Simulation summary

At the DFT (r2SCAN) level, Ag6Au2Sb (space group Immm, orthorhombic) shows a convex hull distance ΔE_hull of 62 meV per atom, an energy of cohesion of 2.95 eV/atom, a density of states at the Fermi level of 0.28 per eV per atom, a bare Sommerfeld coefficient of 5.85 mJ/(mol K²), a density of 11.72 g cm⁻³ and a formation energy with SOC of 0.012 eV/atom.
According to DFT (r2SCAN), Mn4Ni15Ge (space group P4/mmm, tetragonal) has a convex hull distance ΔE_hull of 3 meV per atom, an energy of cohesion of 4.54 eV/atom, a density of states at the Fermi level of 0.46 per eV per atom, a bare Sommerfeld coefficient of 21.8 mJ/(mol K²) and a density of 8.73 g cm⁻³.
According to DFT (r2SCAN), ZrFePt6 (space group P4/mmm, tetragonal) has a convex hull distance ΔE_hull of 2 meV per atom, an energy of cohesion of 6.26 eV/atom, a density of states at the Fermi level of 0.49 per eV per atom, a bare Sommerfeld coefficient of 9.20 mJ/(mol K²), a density of 17.67 g cm⁻³ and a formation energy with SOC of -0.680 eV/atom.
According to r2SCAN+rVV10, La10Bi3Sb3 (space group P-62m, hexagonal) has a convex hull distance ΔE_hull of 16 meV per atom, an energy of cohesion of 4.74 eV/atom, a density of states at the Fermi level of 0.66 per eV per atom, a bare Sommerfeld coefficient of 24.8 mJ/(mol K²), a density of 7.41 g cm⁻³ and a formation energy with SOC of -1.090 eV/atom.
At the DFT (r2SCAN) level, Mg2Ni3Rh (space group P63/mmc, hexagonal) shows a convex hull distance ΔE_hull of 0.0 meV per atom, an energy of cohesion of 4.05 eV/atom, a density of states at the Fermi level of 0.50 per eV per atom, a bare Sommerfeld coefficient of 7.02 mJ/(mol K²) and a density of 6.73 g cm⁻³.
At the r2SCAN+rVV10 level, Sb4PTe7 (space group P-3m1, trigonal) shows a convex hull distance ΔE_hull of 90 meV per atom, an energy of cohesion of 2.70 eV/atom, a density of states at the Fermi level of 0.34 per eV per atom, a bare Sommerfeld coefficient of 9.7 mJ/(mol K²), a density of 6.30 g cm⁻³ and a formation energy with SOC of -0.011 eV/atom.
According to r2SCAN+U, Ba2YWO6 (space group C2/m, monoclinic) has a lattice vibrational entropy at 50 K of 26 J/(mol K), a lattice vibrational entropy at 100 K of 83 J/(mol K), a lattice vibrational entropy at 200 K of 186 J/(mol K), a lattice vibrational entropy at 298 K of 263 J/(mol K), a lattice vibrational entropy at 600 K of 420 J/(mol K) and a lattice vibrational entropy at 1000 K of 544 J/(mol K).
According to PBEsol+DMFT, RhIn4(001) surface (space group P4/mmm, tetragonal) (6.0 Å thick) has a Sommerfeld constant of 14.200 mJ/(mol K²).
According to PBEsol+DMFT, VTiSi4 (space group F222, orthorhombic) has a Sommerfeld constant of 5.712 mJ/(mol K²).
According to PBEsol+DMFT, CaTi2Pt3 (space group P4/mmm, tetragonal) has a Sommerfeld constant of 16.584 mJ/(mol K²).
According to DFT (r2SCAN), Mg2Ir3Zn3 (space group Amm2, orthorhombic) has a convex hull distance ΔE_hull of 52 meV per atom, an energy of cohesion of 3.96 eV/atom, a density of states at the Fermi level of 0.44 per eV per atom, a bare Sommerfeld coefficient of 8.24 mJ/(mol K²), a density of 11.47 g cm⁻³ and a formation energy with SOC of -0.299 eV/atom.
According to DFT (r2SCAN), glaserite-type Cs1.5Na0.5MoO4 has a lattice vibrational entropy at 50 K of 43.4 J/(mol K), a lattice vibrational entropy at 100 K of 97.3 J/(mol K), a lattice vibrational entropy at 200 K of 173.6 J/(mol K), a lattice vibrational entropy at 298 K of 226.8 J/(mol K), a lattice vibrational entropy at 600 K of 333.9 J/(mol K) and a lattice vibrational entropy at 1000 K of 419.3 J/(mol K). Measurements on Cs3NaMo2O8 (P-3m1) find a standard entropy of 467.2 J/(mol K) for Cs3Na(MoO4)2 (glaserite type, powder, 298 K, integration of low-temperature heat capacity).